Simulation summary

the (010) Ga2PdSc surface (space group Cmcm) (top layer Pd, then 2 Ga) was studied in r2SCAN meta-GGA, where its isotropic part of the surface stress tensor (positive for tension) equals 1.6 N/m. Within r2SCAN meta-GGA, the (101) surface of RuSi4P4 (space group P1) (ending in half a plane of P over P and Si, from the bulk band edges) is found to have a VBM depth below vacuum of 5.8 eV. Within r2SCAN+U, PaFeTlO5 (space group P-1) is found to have a per-atom electron population of the occupied Pa(6d) states of 1.6, an occupied Pa 6d band center relative to the valence band maximum of -3.88 eV, a per-atom electron population of the occupied Pa(5f) states of 1.5, an occupied Pa 5f band center relative to the valence band maximum of -2.46 eV, a per-atom electron population of the occupied O(2p) states of 4.8 and an occupied O 2p band center relative to the valence band maximum of -2.80 eV. tetragonal PtS was studied in GGA-PBEsol, where its computed minimum direct band gap equals 0.521 eV. In the lab, it shows an optical gap of 0.8 eV (298 K). Within r2SCAN+rVV10, PaAcCa2P4 (space group P2/m) is found to have a computed direct band gap with SOC of 0.60 eV. Within r2SCAN+U, NpCsI4 (space group C2/c) is found to have an E_f of -1.6 eV per atom. Within r2SCAN meta-GGA, CuAsO2 (space group C2) (remark: signs depend on the cell's orientation) is found to have a SHG coefficient d16 of -4.93 pm/V, a SHG coefficient d14 of 2.08 pm/V, a SHG coefficient d23 of -1.19 pm/V and a SHG coefficient d22 of -0.39 pm/V. RuSc2Ge (space group P4/mmm) was studied in r2SCAN meta-GGA, where its Fermi-level density of states equals 0.42 per eV per atom. SnCoKO4 (space group P2/m) was studied in r2SCAN+U shifted to the HSE06 gap, where its photon energy hν at the 1 per micron onset of direct absorption equals 4.59 eV, its computed absorption onset relative to the band gap equals 0.36 eV, its photon energy hν at the 10 per micron onset of direct absorption equals 4.72 eV, its direct contribution to the absorption coefficient at 589 nm equals 0.00 per μm and its limiting efficiency of a 0.5-micrometre-thick solar cell based on the direct absorption spectrum equals 0.0 %. UAuNaS3 (space group Cmcm) was studied in r2SCAN meta-GGA, where its magnitude of the U spin magnetic moment with spin-orbit coupling equals 1.78 Bohr magnetons. Within r2SCAN meta-GGA, Co2MnMgC (space group P4/mmm) is found to have a maximum local spin magnetic moment μ_spin within a sphere of 2.78 Bohr magnetons. Within r2SCAN+rVV10, CrK3S3 (space group C2/m) is found to have an electron effective mass of 7.00 m₀. In6Mg7 (space group R-3m) was studied in r2SCAN meta-GGA, where its dNN(Mg–Mg) equals 2.97 Å, its dNN(In–In) equals 3.02 Å and its closest Mg–In contact distance equals 3.10 Å. FeCoSr4N4 (space group P21/m) was studied in r2SCAN meta-GGA, where its volume equals 19 Å^3/atom. the (11-21) hexagonal TiBaS3 surface (space group P63/mmc) (top layer BaS (out of BaS3), then Ti and, on the other side, top layer 2 S (out of BaS3), then Ti) was studied in r2SCAN meta-GGA, where its surface energy averaged over both terminations equals 0.41 J/m^2 and its average tensile surface stress (τ11 + τ22)/2 equals 0.8 N/m. CsAsF4 (space group P21) was studied in PBE0, of the electrons alone, at long wavelengths, where its optical birefringence equals 0.057 and its index of refraction equals 1.427. Within r2SCAN+U and HSE06, V2ScO6 (space group Cm) is found to have a longitudinal piezoelectric e constant maximised over direction of 0.99 C/m2, a largest shear piezoelectric modulus d of 24.4 pC/N, a maximum k_t² of 3.7 %, a largest thickness-shear coupling k² of 7.2 %, a highest transverse thin-film piezoelectric coefficient e31,f of 0.80 C/m2 and a maximum energy harvesting figure of merit of 5.1 GPa. Within r2SCAN meta-GGA, AlAuPd4 (space group Cmmm) is found to have a Fermi-level density of states of 0.35 per eV per atom. ordered Ga0.75Al0.25N (space group Amm2) (uniaxial strain ε = +1.5% along [001]) was studied in r2SCAN meta-GGA, where its computed Eg equals 2.6 eV. In experiments on Ga0.75Al0.25N (alloy, P63mc), the band gap is 3.95 eV (film, 106 nm, 300 K, spectroscopic ellipsometry). Pt7Sr2O18 (space group P-1) was studied in r2SCAN meta-GGA, where its elastic constant C24 equals -26.9 GPa, its elastic constant C25 equals -5.2 GPa, its elastic constant C26 equals -17.6 GPa, its elastic constant C34 equals -1.5 GPa, its elastic constant C35 equals -17.9 GPa and its elastic constant C36 equals 11.3 GPa. Within HSE06 hybrid DFT, MgAg2Rb3F9 (space group P-3m1) is found to have a computed Eg of 0.4 eV. Rh5Co4 (space group I4/mmm) was studied in r2SCAN meta-GGA, where its Fermi-level density of states equals 0.80 per eV per atom. Within rev-vdW-DF2, Cs2PtCl2Br2 (space group Pmm2) (-1% biaxial strain in the (001) plane) is found to have a strain energy Es of 0.633 meV/atom and an average in-plane stress (tensile positive) of -0.264 GPa. Sn4Rh3NiBa2 (space group P-4m2) was studied in r2SCAN meta-GGA, where its Ba 5d partial density of states at the Fermi level per eV per Ba atom equals 0.54, its Ni 3d partial density of states at the Fermi level per eV per Ni atom equals 0.87, its Rh 4d partial density of states at the Fermi level per eV per Rh atom equals 0.78, its Sn 5s partial density of states at the Fermi level per eV per Sn atom equals 0.062 and its Sn 5p partial density of states at the Fermi level per eV per Sn atom equals 0.58.